DFT results

cubic RhV7 in Im-3m by r2SCAN+SOC -> mean density of states in a window of roughly ±0.2 eV centred on E_F 1.204 states/eV per atom
Ce2ONSe in P3m1 by r²SCAN -> formation energy from the elements -2.61 eV atom⁻¹
cubic SnCuNiRh in F-43m by GGA-PBEsol -> mean density of states in a window of roughly ±0.2 eV centred on E_F 0.606 states/eV per atom, Fermi velocity averaged over the Fermi surface 4.515 10⁵ m/s
cubic GaNi6Ca12 in Im-3 by r²SCAN -> occupation n_3d per Ni atom 9.1, centre of gravity of the occupied Ni 3d states with respect to the Fermi energy -1.52 eV, occupation n_4s per Ga atom 1.7, centre of gravity of the occupied Ga 4s states with respect to the Fermi energy -5.53 eV, occupation n_4p per Ga atom 3.4, centre of gravity of the occupied Ga 4p states with respect to the Fermi energy -1.01 eV
cubic CuAgF3 in Pm-3m by PET-OMat-S (machine-learned potential) -> average volume per atom 12.9 Å^3/atom
trigonal Al3PdSc3Si2 in P31m, Sn_Si, 1 out of 6 by LDA -> ΔE_sub 0.76 eV
In2Ga6Se7S, Te substituting for Se (site 1 of 7) in a sheet, 1 in 14 by GGA-PBEsol -> ΔE_sub 0.56 eV
tetragonal FeCu2GeTe4 in I-42m by r2SCAN+rVV10 -> shortest Cu–Te bond length 2.54 Å, shortest Fe–Te bond length 2.60 Å, shortest Ge–Te bond length 2.65 Å
trigonal SnMnBaF6 in P3 by r2SCAN+U -> largest local spin moment inside an integration sphere 4.21 μB
monoclinic ThLiBr5 in C2/c by r2SCAN+rVV10 -> electron effective mass along [101] 9.0 m0
monoclinic Ga3Ni2Ca2 in C2/m by r²SCAN -> interband ε_2 at 3 eV 10, interband ε_2 at 5 eV 6.7
hexagonal Sn3Ca2O8 in P63mc, 600 K by r²SCAN -> a-axis lattice thermal conductivity of a single 100 nm grain 3.1 W/m·K, lattice thermal conductivity along the b axis within a single 100 nm grain 3.1 W/m·K, κ_L along c in a single 100 nm grain 1.5 W/m·K
monoclinic C6H6BClO2 in P21/c by HSE -> calculated E_g 4.71 eV
MnP-type IrSi(011), Si termination above Ir by r²SCAN -> work function 4.82 eV; vs observed: IrSi (Pnma): work function 5.08 eV (photoemission in UHV)
tetragonal NbTaAg6S8 in P-4m2 by r2SCAN+rVV10 shifted to the HSE06 gap -> static refractive index n(0) 2.31, high-frequency dielectric constant ε_∞ 5.32, index of refraction at 589 nm 2.46, optical birefringence (λ → ∞) 0.001, birefringence at 589 nm 0.001, energy at which direct absorption first reaches 1 per micrometre 2.95 eV
monoclinic GaAl2PN2 in C2 by optB88-vdW -> mean density of states in a window of roughly ±0.4 eV centred on E_F 0.110 states/eV per atom
tetragonal Mo2SbO6 in P42/mnm by r2SCAN+U -> max. atomic moment 1.68 μB, magnetic polarization J 0.00 T, lowest energy among non-FM spin configurations, referenced to FM -39 meV per magnetic atom
tetragonal Ga2AuIrSr in P4/nmm by r²SCAN -> G 21.1 GPa, tensile modulus 59.1 GPa, Poisson's ratio 0.40, ρ_calc 10.1 g/cc, K 98.4 GPa, A_U 1.9
chalcopyrite SnCdP2 in I-42d by r²SCAN -> lattice parameter a 5.933 Å, c 11.60 Å, ρ_calc 4.769 g/cc, ⟨d_NN⟩ 2.536 Å; vs observed: a = 5.9, c = 11.513 Å (X-ray diffraction), density 4.853 g/cm³ (chalcopyrite, X-ray)
tetragonal NbAs in I41md by HSE06 + spin-orbit coupling -> intrinsic σ/τ at 300 K 16 ×10¹⁸ per Ω m s, intrinsic σ/τ at 600 K 31 ×10¹⁸ per Ω m s, intrinsic σ/τ at 900 K 46 ×10¹⁸ per Ω m s
cubic CdCu4Ho(110) in F-43m, 2 Cu termination above HoCu2Cd by r²SCAN -> work function 4.37 eV
triclinic Tb12P3Se10 in P-1 by r²SCAN -> K_0 76 GPa
tetragonal Au2Sc in I4/mmm by MACE-MPA-0 (a learned potential that was trained on PBE), at its own relaxed structure and not DFT's -> average volume per atom 18.8 Å^3/atom
Sr4CuAuSb2 in P4/mmm by MACE-MPA-0 (machine-learned potential) -> average volume per atom 30.9 Å^3/atom
Hf3TiGe7TcF32 in Cm by r2SCAN+rVV10 -> ρ_calc 4.57 g/cc, decomposition energy (negative if stable) 110 meV atom⁻¹
amorphous As31Te69 by r2SCAN+rVV10 (remark: a learned potential made the glass; this method failed its lab check; its conductivities tend to be low) -> Allen-Feldman thermal conductivity at 300 K 0.135 W/m·K, thermal diffusivity at 300 K 0.112 mm²/s
hexagonal AlBa3N3 in P63/m by r²SCAN -> energy above hull (E_hull) 79 meV atom⁻¹, cohesive energy per atom 4.31 eV atom⁻¹, ρ_calc 4.92 g/cc
tetragonal CuNi2Sc2 in P4/mbm by r²SCAN -> Sc 3d PDOS at E_F (states/eV/Sc atom) 0.78, Ni 3d PDOS at E_F (states/eV/Ni atom) 0.37, Cu 3d PDOS at E_F (states/eV/Cu atom) 0.10
Cu2Zn0.75Mg0.25SiS4 in Pmn21, randomly mixed alloy by HSE -> calculated band gap including spin-orbit coupling 2.72 eV, calculated band gap bowing parameter 0.27 eV
orthorhombic ZnBiCsTe3 in Cmcm by r2SCAN+rVV10 shifted to the HSE06 gap -> static refractive index n(0) 3.30, high-frequency dielectric constant ε_∞ 10.9, optical birefringence (λ → ∞) 0.903, birefringence at 589 nm 0.711, energy at which direct absorption first reaches 1 per micrometre 1.17 eV, calculated absorption onset energy minus bandgap 0.26 eV
Cr2Sr3Ge3O12 garnet, 300 K by r2SCAN+U -> median heat-carrier MFP 97 nm, κ-weighted median phonon speed 3.5 km/s, κ-weighted median phonon relaxation time 25 ps
rhombohedral RuIn2BaO6 in R3 by r²SCAN -> average volume per atom 13.2 Å^3/atom